Simulation summary

crystal & space group & case & experimental value & functional & remark & result \\
\hline
LaCuO3 & Pm-3m & (221) surface, ending in half a plane of CuO2 over LaO & - & r2SCAN & - & m_loc of the uppermost Cu sites 0.38 μ_B \\
monoclinic K2InPu3O12 & C2, #5 & - & - & r2SCAN & - & magnetic moment 0.28 μ_B/atom \\
monoclinic CuPuBr5 & C2/c, #15 & - & - & r²SCAN+U+rVV10 & - & V_zz(Cu) -1.84 ×10²¹ V/m²; quadrupole asymmetry parameter for copper 0.29; abs(C_Q) for Cu 9.81 MHz; Cu NQR frequency ν_NQR (highest line) 4.97 MHz \\
orthorhombic CuBiS2 & Pnma, #62 & under 1.5 GPa & CuBiS2 (Pnma) at ambient pressure: thermal conductivity 0.5 W/(m K) (300 K) & PET-MAD-S 1.6 (machine-learned potential) & - & lattice thermal conductivity at 300 K, averaged over x, y and z 2.535 W/m-K; isotropic average of the lattice thermal conductivity tensor at 300 K in the absence of isotopic disorder 2.540 W/m-K \\
triclinic Y6RhBr10 & P-1, #2 & - & - & r²SCAN+rVV10 & - & spin splitting between the valence band edges 0.07 eV; opposite-spin conduction band edge above the CBM 0.60 eV \\
trigonal Rb3Ag2NpBr9 & P-3m1, #164 & - & - & r²SCAN+rVV10 shifted to the HSE06 gap & - & long-wavelength refractive index 2.10; electronic dielectric constant 4.40; index of refraction n for 589 nm light 1.79; birefringence Δn at long wavelengths 0.060; optical anisotropy Δn (589 nm) 0.053; direct absorption onset at α = 1 μm⁻¹ 1.43 eV \\
trigonal Pb2MgS3 & P-3m1, #164 & - & - & PBEsol & - & lowest optical-branch frequency at the BZ center (negative for an imaginary mode) 49.64 cm⁻¹ \\
tetragonal Cu2HgSnTe4 & I-42m, #121 & - & - & B3LYP & - & calculated E_g^dir 0.618 eV \\
TlSmMo2O8 & P4/nnc & - & - & r2SCAN & - & G 31.4 GPa; modulus of elasticity 79.2 GPa; transverse contraction ratio 0.26; calculated density 6.03 g/cm³; hydrostatic bulk modulus 54.0 GPa; universal elastic anisotropy index 0.36 \\
orthorhombic Pt3Ge2 & Pnma, #62 & T = 300 K & - & r2SCAN & - & force from third-order IFCs as % of that from second-order IFCs at classical thermal displacements 22; percentage share of four-phonon interactions in the scattering of heat-conducting phonons 13; coherence contribution to lattice thermal conductivity in percent 24 \\
hexagonal BaMn(CO3)F2 & P63/m, #176 & - & - & r²SCAN+U & - & root-mean-square displacement of oxygen along the c axis at 298 K 0.131 angstrom; O RMS displacement ⊥ c at 298 K 0.102 angstrom; root-mean-square displacement of fluorine along the c axis at 298 K 0.101 angstrom; F RMS displacement ⊥ c at 298 K 0.142 angstrom \\
C7H5N & Pc & - & - & GW (G₀W₀@HSE06) & - & calculated VBM–CBM gap 6.45 eV \\
orthorhombic scandium vanadate & Cmcm, #63 & T = 600 K & - & r2SCAN & - & frequency below which phonons contribute 50% of κ_L in 100 nm grains 102 cm⁻¹; frequency below which phonons contribute 90% of κ_L in 100 nm grains 359 cm⁻¹ \\
rhombohedral SrY2Al9 & R-3m, #166 & - & - & SevenNet-l3i5 (machine-learned potential) & - & single-crystal elastic constant C44 19.53 GPa; Poisson's ratio ν_H in the Hill approximation 0.369; polycrystalline P-wave velocity 5.126 km s⁻¹; polycrystalline shear wave velocity 2.338 km s⁻¹; Debye temperature (elastic) 286.3 K \\
Bi(0001) coating on Y-ended YB2(11−21) & - & - & - & r²SCAN+rVV10 & this method failed its lab check & interfacial work of separation 1.36 J/m^2; Young contact angle θ_Y 0 deg \\
monoclinic chromium tetraphosphide & C2/c, #15 & - & - & r2SCAN & - & longitudinal sound speed c_l 7.30 km s⁻¹; transverse sound velocity 4.56 km s⁻¹; Θ_D 574 K \\